DFT results

At the DFT-LDA level, a neutral K vacancy (8-fold site) in K4PbF6 in R-3c (44-atom cell, from the pure elements) (remark: doubtful: it includes the strain energy of another functional's geometry) shows a ΔE_f of 4.2 eV.
According to r2SCAN+rVV10, a face-centered cubic Al(111)/layered LiNbO2(0001) junction (remark: this method failed a lab check: work of separation) has an interface separation energy of 0.727 J/m^2.
At the DFT (r2SCAN) level, orthorhombic Mg3Ga3Al in Imm2, orthorhombic shows a B_0 of 51 GPa.
According to r2SCAN+U, monoclinic Li4TaVO6 in C2, monoclinic has an electron band mass of 3.90 m₀.
According to r2SCAN+rVV10, monoclinic AuSbTe in C2/c, monoclinic (T = 600 K) has a median v_g (heat carriers, lowest-κ direction) of 0.84 km s⁻¹ and a median lifetime of heat-carrying phonons along the direction of lowest thermal conductivity of 10 ps.
According to r2SCAN+rVV10, Ag(O2)F in Cmcm has a B_0 of 17 GPa.
According to r2SCAN+rVV10, non-crystalline Te-S-Ge (35 at.% S and 20 at.% Ge, balance Te) (remark: a learned potential made the glass; the alloy has partly unmixed) has a harmonic specific heat at 500 K of 0.292 J/(g K) and a harmonic specific heat at 600 K of 0.294 J/(g K).
At the hybrid DFT (HSE06) level, a randomly mixed alloy of Ba2Ta3.5Nb11.5O32 in R-3, rhombohedral shows a theoretical band gap of 0.6 eV.
According to DFT (PBEsol), monoclinic ordered Sn0.5Ge0.5Te in Cm, monoclinic has a formation energy per atom of -0.2 eV per atom.
According to DFT (r2SCAN), V3Fe in Fm-3m has a free-carrier plasma frequency of 4.93 eV, an rms band velocity at the Fermi level of 4.20 ×10⁵ m/s, an interconnect figure of merit ρλ of 9.43 ×10⁻¹⁶ Ω m² and a degree of spin polarization of the current of -49 %.
At the r2SCAN+rVV10 level, triclinic TlCeGeS4 in P-1, triclinic shows an atomic volume of 26 Å³/atom.
At the r2SCAN+rVV10 level, trigonal CoAuCu in P3m1, trigonal (biaxial ε_∥ = +1%, (11-20) plane) shows a theoretical band gap of 0.0 eV.
At the hybrid DFT (HSE06) level, KNbO3 in P4mm (+1% biaxial strain in the (110) plane) shows an atomic volume of 13 Å³/atom. Experimentally, unstrained KNbO3 (P4mm) has a volume of 12.98 Å³/atom (diffraction).
At the Boltzmann equation in r2SCAN level, trigonal STGS in P321, trigonal shows a relative coherence contribution to the lattice thermal conductivity at 300 K (BTE, r2SCAN) of 26.17 %, a κ_L,max/κ_L,min (r2SCAN, 300 K) of 1.66, a smallest principal value of the lattice thermal conductivity tensor at 300 K calculated with the r²SCAN functional of 1.44 W m⁻¹ K⁻¹, a mean relative phonon linewidth at 300 K (r2SCAN) of 2.9 % and an average lattice thermal conductivity at 300 K from the Boltzmann transport equation with r2SCAN of 1.76 W m⁻¹ K⁻¹.
According to r2SCAN+SOC, Ba2GeSe4 in P21/m has an intrinsic charge-carrier density (n_i, 900 K) of 1.5e+15 cm⁻³.
At the DFT (r2SCAN) level, Re3TcC2 in P63/mmc shows a formation energy per atom of -0.1 eV per atom.
At the HSE06+D3(BJ) level, monoclinic MgBiSbF8 in Cm, monoclinic shows a lowest zone-centre optic mode frequency (negative when imaginary) of 92.57 cm⁻¹.
According to hybrid DFT (HSE06), a (1 0 1)-oriented surface of tetragonal lanthanum copper oxysulfide in P4/nmm, tetragonal (S termination above CuO, from the bulk band edges) has an E_vac − E_CBM of 2.2 eV.
At the hybrid DFT (HSE06) level, FePd3O6 in Cmmm shows a theoretical band gap of 0.6 eV.
According to r2SCAN+rVV10, orthorhombic germanium(II) oxide in Pmn21, orthorhombic has a Ge 4s orbital occupancy per atom of 1.4, an occupied Ge 4s band center relative to the valence band maximum of -6.09 eV, a Ge 4p orbital occupancy per atom of 1.4, an occupied Ge 4p band center relative to the valence band maximum of -4.33 eV, an O 2p orbital occupancy per atom of 4.9 and an occupied O 2p band center relative to the valence band maximum of -5.38 eV.
At the r2SCAN+rVV10 level, monoclinic K3NpSb2Te6 in C2/m, monoclinic shows an electron m* (∥ b) of 0.44 m₀, an electron effective mass along [100] of 0.46 m₀ and an effective electron mass along c* of 12 m₀.
According to DFT (r2SCAN), tetragonal Pd7Ge2Te in I4/mmm, tetragonal has a hyperbolic window width of 0.00 eV and an average interband ε₂ between 800 and 2500 nm of 28.
At the r2SCAN+rVV10 level, monoclinic Au2P2Se6 in C2/m, monoclinic (remark: metallic, and in good metals electrons carry most of the heat) shows a Pugh's ductility index (B/G) of 2.23, a speed of longitudinal sound waves of 2.54 km s⁻¹, a sound velocity v_T (shear mode) of 1.35 km s⁻¹, a Debye sound velocity v_D of 1.50 km s⁻¹, a Debye temp. of 154 K and an amorphous limit of the lattice thermal conductivity of 0.34 W m⁻¹ K⁻¹.
According to r2SCAN+rVV10, rhombohedral Ba8PtTe5 in R-3m, rhombohedral has a B_0 of 22 GPa.